| formula | symmetry | case | method | result | measured |
|---|---|---|---|---|---|
| Heusler ScCu2Al | - | - | PET-OMAD-S (machine-learned potential) | lowest ω_opt(Γ) (< 0 if imaginary) 116.3 cm^-1; average linear thermal expansion coefficient at 300 K 15.57 10⁻⁶/K; Grüneisen constant γ at 300 K 1.866; Cp at 300 K 95.28 J/(mol K); S(298.15 K) 129.12 J/(mol K) | - |
| Ta2VN3 | P-6m2 | - | PET-OMAD-S (machine-learned potential) | lowest ω_opt(Γ) (< 0 if imaginary) 120.6 cm^-1; average linear thermal expansion coefficient at 300 K 5.572 10⁻⁶/K; linear thermal expansion coefficient perpendicular to the c axis at 300 K 5.324 10⁻⁶/K; CTE ∥ c at 300 K 6.067 10⁻⁶/K; Grüneisen constant γ at 300 K 1.695; Cp at 300 K 112.14 J/(mol K) | - |
| C40 CrSi2 | P6_222 | - | PET-OMAD-S (machine-learned potential) | lowest ω_opt(Γ) (< 0 if imaginary) 192.5 cm^-1; average linear thermal expansion coefficient at 300 K 7.837 10⁻⁶/K; linear thermal expansion coefficient perpendicular to the c axis at 300 K 9.018 10⁻⁶/K; CTE ∥ c at 300 K 5.474 10⁻⁶/K; Grüneisen constant γ at 300 K 1.621; Cp at 300 K 61.92 J/(mol K) | linear thermal expansion coefficient = 12.9 10⁻⁶/K (C40, 298 to 973 K), linear thermal expansion coefficient = 14.58 10⁻⁶/K (in the basal plane, 295 to 800 K, powder X-ray diffraction), linear thermal expansion coefficient = 7.4 10⁻⁶/K (along c, 293 to 873 K), Grüneisen parameter = 2 (295 K, approximate), heat capacity = 58.8 J/(mol K) (298 K) |
| beta-HGaO2 | Pmn2_1 | - | PET-OMAD-S (machine-learned potential) | lowest ω_opt(Γ) (< 0 if imaginary) 148.1 cm^-1; average linear thermal expansion coefficient at 300 K 9.074 10⁻⁶/K; Grüneisen constant γ at 300 K 1.359; Cp at 300 K 59.04 J/(mol K); S(298.15 K) 49.96 J/(mol K) | HGaO2 (Pnma): standard entropy = 51.6 J/(mol K) (298.15 K, low-temperature heat capacity calorimetry) |
| CaAl2Si2-type BaMg2As2 | P-3m1 | - | PET-OMAD-S (machine-learned potential) | lowest ω_opt(Γ) (< 0 if imaginary) 91.11 cm^-1; average linear thermal expansion coefficient at 300 K 13.42 10⁻⁶/K; linear thermal expansion coefficient perpendicular to the c axis at 300 K 14.31 10⁻⁶/K; CTE ∥ c at 300 K 11.64 10⁻⁶/K; Grüneisen constant γ at 300 K 1.266; Cp at 300 K 119.70 J/(mol K) | - |
| KMgH3 | Pm-3m | - | DFT (PBEsol) | lowest ω_opt(Γ) (< 0 if imaginary) 189.2 cm^-1; average linear thermal expansion coefficient at 300 K 18.77 10⁻⁶/K; Grüneisen constant γ at 300 K 1.094; Cp at 300 K 73.70 J/(mol K); S(298.15 K) 72.25 J/(mol K) | - |
| cubic Laves phase HfMo2 | - | - | PET-OMAD-S (machine-learned potential) | lowest ω_opt(Γ) (< 0 if imaginary) 130.8 cm^-1; average linear thermal expansion coefficient at 300 K 5.085 10⁻⁶/K; Grüneisen constant γ at 300 K 1.247; Cp at 300 K 71.31 J/(mol K); S(298.15 K) 102.63 J/(mol K) | - |
| hcp Mg | P6_3/mmc | - | DFT (PBEsol) | lowest ω_opt(Γ) (< 0 if imaginary) 130.8 cm^-1; average linear thermal expansion coefficient at 300 K 22.55 10⁻⁶/K; linear thermal expansion coefficient perpendicular to the c axis at 300 K 22.79 10⁻⁶/K; CTE ∥ c at 300 K 22.05 10⁻⁶/K; Grüneisen constant γ at 300 K 1.464; Cp at 300 K 24.47 J/(mol K) | linear thermal expansion coefficient = 26 10⁻⁶/K (293 to 373 K), linear thermal expansion coefficient = 26.1 10⁻⁶/K (hcp, single crystal, in the basal plane, 293 to 373 K, direct dilatometry), linear thermal expansion coefficient = 26 10⁻⁶/K (along c, 293 K), Grüneisen parameter = 1.55 (hcp, 293 K), heat capacity = 24.9 J/(mol K) (293 to 324 K, mean over temperature range) |
| SiC | Imm2 | - | PET-OMAD-S (machine-learned potential) | lowest ω_opt(Γ) (< 0 if imaginary) 299.5 cm^-1; average linear thermal expansion coefficient at 300 K 3.054 10⁻⁶/K; Grüneisen constant γ at 300 K 0.747; Cp at 300 K 29.84 J/(mol K); S(298.15 K) 21.20 J/(mol K) | SiC (alpha, P63mc): heat capacity = 27.6 J/(mol K) (300 K); SiC (phase not stated): linear thermal expansion coefficient = 4.7 10⁻⁶/K (mean value), Grüneisen parameter = 0.76 (high-temperature value, thermal expansion), standard entropy = 16.61 J/(mol K) (298.15 K) |
| GaAl2N2As | I-4m2 | - | PET-OMAD-S (machine-learned potential) | lowest ω_opt(Γ) (< 0 if imaginary) 127.8 cm^-1; average linear thermal expansion coefficient at 300 K 5.461 10⁻⁶/K; Grüneisen constant γ at 300 K 0.934; Cp at 300 K 116.16 J/(mol K); S(298.15 K) 116.16 J/(mol K) | - |
| B20 CoSi | - | at 4.5 GPa | DFT (PBEsol) | lowest ω_opt(Γ) (< 0 if imaginary) 213.7 cm^-1; average linear thermal expansion coefficient at 300 K 7.468 10⁻⁶/K; Grüneisen constant γ at 300 K 1.768; Cp at 300 K 42.16 J/(mol K); S(298.15 K) 38.82 J/(mol K) | CoSi (P213) at ambient pressure: linear thermal expansion coefficient = 10.4 10⁻⁶/K (300 K, dilatometry), heat capacity = 10.6 cal/(mol K) (293 K), standard entropy = 42.7 J/(mol K) (298 K) |
| Sc2AlN3 | I4/mmm | - | PET-OMAD-S (machine-learned potential) | lowest ω_opt(Γ) (< 0 if imaginary) 145.6 cm^-1; average linear thermal expansion coefficient at 300 K 11.10 10⁻⁶/K; linear thermal expansion coefficient perpendicular to the c axis at 300 K 13.34 10⁻⁶/K; CTE ∥ c at 300 K 6.627 10⁻⁶/K; Grüneisen constant γ at 300 K 2.327; Cp at 300 K 113.52 J/(mol K) | - |